Computed values

Compound & Symmetry & System & measured & Theory & Mean atomic volume [Å^3/atom] \\
\hline
monoclinic Sn$_{3}$C$_{4}$ & C2/m, monoclinic & - & - & PET-OMAD-S (machine-learned potential) & 14 \\
hexagonal Cr$_{3}$GaC$_{2}$ & P6$_{3}$/mmc, hexagonal & - & - & r2SCAN & 11 \\
h-MgO & P6$_{3}$/mmc, hexagonal & - & MgO (Fm-3m): volume 9.34 Å³/atom (diffraction) & rigid-ion Morse (force field) & 11 \\
monoclinic Al$_{3}$Te$_{2}$Se$_{2}$ & C2/m, monoclinic & +1.5% equibiaxial strain in (100) & - & PBEsol+D4 & 23 \\
BTe & P63/mmc & - & - & HSE06+D3 & 20 \\
monoclinic YScIn$_{2}$N$_{4}$ & P2/m, monoclinic & - & - & PET-OMAD-S (machine-learned potential) & 13 \\
SrLaMg2 & Fm-3m & - & - & r2SCAN & 34 \\
LaSc2Si4 & Immm & -0.5% biaxial strain in the (001) plane & - & PBEsol & 19 \\